Compound	Symmetry	System	observed	Theory	Remark	Result
B1 InP	-	+0.5% biaxial strain in the (110) plane	unstrained InP (zincblende, F-43m): highest zone-centre phonon = 308.2 cm⁻¹ (4.2 K, quoted from earlier work)	vdW-DF-C09	without LO-TO splitting	highest phonon wavenumber at q = 0 (without LO–TO splitting) 172 1/cm
ScPt5Sb	No. 123	+1.2% uniaxial strain along [100]	-	HSE06	-	average DOS within approximately ±0.2 eV of the Fermi level 0.090 states/eV per atom; energy difference ΔE with respect to the unstrained lattice 1.188 meV/atom; axial stress under uniaxial loading (tensile positive) 1.991 GPa
MnNi7	Fm-3m	-	-	PBEsol	-	electron-phonon coupling strength in the minority spin channel 0.27; electron–phonon transport coupling constant λtr for minority-spin carriers 0.30
MgCd2Zn2S5	No. 160	-	-	r²SCAN	-	lowest zone-centre optic mode frequency (negative when imaginary) 32.92 1/cm; lattice thermal conductivity (κxx + κyy + κzz)/3 at 300 K 8.146 W m⁻¹ K⁻¹; basal-plane (⊥ c) lattice thermal conductivity at T = 300 K 9.674 W m⁻¹ K⁻¹; average lattice thermal conductivity of the isotopically pure crystal at 300 K 8.447 W m⁻¹ K⁻¹
YHfPd4Al2	P-6m2	-	-	PBEsol with spin–orbit coupling	-	ħω_ph at 50% of cumulative ρ(77 K) 13 meV
CdAl4Sb4S	No. 160	free holes	-	r²SCAN with spin–orbit coupling	The undoped crystal's own electrons and holes change the coefficient by 10 μV/K or more up to 10¹⁸ per cm³ at 900 K, and the second set's often at heavier doping and lower temperature too. Those values hang on the gap, and on giving electrons and holes the same relaxation time. r2SCAN usually makes a gap too narrow. HSE06 gives these bands a gap of 1.14 eV	maximum PF/τ at 300 K with a Seebeck coefficient of at least 100 μV/K in magnitude 2.5 ×10¹⁰ W/(m K² s); maximum PF/τ at 600 K with a Seebeck coefficient of at least 100 μV/K in magnitude 5.1 ×10¹⁰ W/(m K² s); maximum PF/τ at 900 K with a Seebeck coefficient of at least 100 μV/K in magnitude 17 ×10¹⁰ W/(m K² s)
MgHgSe2	P1	Sb substituting for Hg (site 1 of 2), 1 in 8	-	OFR2	doubtful: it includes the strain energy of another functional's geometry	substitution energy E_sub 1.17 eV
Sc3InSe4	No. 166	-	-	r²SCAN+rVV10	-	calculated density 5.21 g/cc; ΔE vs. competing phases 131 meV/atom; energy of cohesion 4.86 eV per atom; density of states at the Fermi level 0.44 per eV per atom
Eu3MgTa2O9	P-3m1	-	-	HSE06	-	computed energy gap 2.01 eV
MgCdSi2P4	I-4	-	-	r²SCAN	signs depend on the cell's orientation	Pockels tensor component r41 (electronic part) -2.97 pm/V; Pockels tensor component r63 (electronic part) -2.94 pm/V; Pockels tensor component r13 (electronic part) -0.21 pm/V; Pockels tensor component r51 (electronic part) -0.21 pm/V
YIn3 on AlN(000-1)	-	-	-	r²SCAN with HSE06 band edges	this method failed its lab check	ΦBn 2.02 eV; ΦBp 3.59 eV
Al2Pt	No. 140	on the lattice of Al2Cu	-	SCAN+rVV10	-	average DOS within approximately ±0.4 eV of the Fermi level 0.301 states/eV per atom
Ca5Sn2P6	No. 55	at 600 K	-	r²SCAN	-	lattice contribution to the thermal conductivity parallel to a 1.0 W m⁻¹ K⁻¹; b-axis lattice thermal conductivity 0.88 W m⁻¹ K⁻¹; lattice thermal conductivity along the c axis 1.7 W m⁻¹ K⁻¹
K4Eu2UGe4O16	No. 2	-	-	r²SCAN	-	bulk-to-shear modulus ratio 1.95; compressional wave velocity 4.88 km/s; shear-wave speed cs 2.69 km/s; mean acoustic wave velocity 3.00 km/s; Debye temperature 352 K; minimum lattice thermal conductivity 0.89 W m⁻¹ K⁻¹
Rb2CuBr3	Pnma	(013) surface, ending in 2 Br over RbBr	-	r²SCAN+rVV10	-	γ_surf 0.30 J/m2
SrCaLa2Te4	No. 10	-	-	r²SCAN+rVV10	-	reflectance at 450 nm 21 %; reflectance at 550 nm 13 %; reflectance at 633 nm 12 %; reflectance at 650 nm 13 %